* rock-salt ScS [Fm-3m], +1.5% uniaxial deformation along [110]: GGA-PBEsol room-temperature resistivity 29 μΩ cm [measured: unstrained ScS (Fm-3m): resistivity 20 μΩ cm (300 K)]
* Ti3Ag3O [P4/mmm]: GGA-PBEsol room-temperature resistivity 14 μΩ cm